Laboratory data

Q: What conventional cell volume has been measured for K3BSb4O13 (P-1, Z = 2, diffraction)?
A: 599 Å³.

Task: give the experimental result for Tb2Ni2Zn (Immm, Z = 2, single crystal, single-crystal diffraction).
Answer: conventional cell volume 184 Å³